Calculated properties

When Nb5S2 in I4/mmm is calculated with r²SCAN+rVV10, the calculated VBM–CBM gap is 0.00 eV. When Pb3SeTe2 in I4/mmm (pressurized to 3 GPa) is calculated with LC-ωPBE, the calculated VBM–CBM gap is 4.53 eV. We ran DFT (LDA) on CaB2O4 in Cccm and found that its calculated VBM–CBM gap is 5.49 eV. We ran hybrid DFT (HSE06) on Mn5(HPO4)2(PO4)2·4H2O in C2/c and found that its calculated VBM–CBM gap is 5.03 eV. We ran DFT (r2SCAN) on Hf2Ti2C in P-3m1 (keeping the Hf2Ti2O lattice) and found that its calculated VBM–CBM gap is 0.00 eV. In experiments on LiI (Fm-3m), the band gap is 5.9 eV. When NaCl-type LiI is calculated with hybrid DFT (HSE06), the calculated VBM–CBM gap is 5.31 eV. Experimentally, SrGeO3 (Pm-3m) has a band gap of 2.7 eV (cubic perovskite). When cubic perovskite SrGeO3 is calculated with DFT (r2SCAN), the calculated VBM–CBM gap is 0.95 eV. We ran rev-vdW-DF2 on AgCuBi2O2S2 in P-4m2 and found that its calculated VBM–CBM gap is 0.50 eV.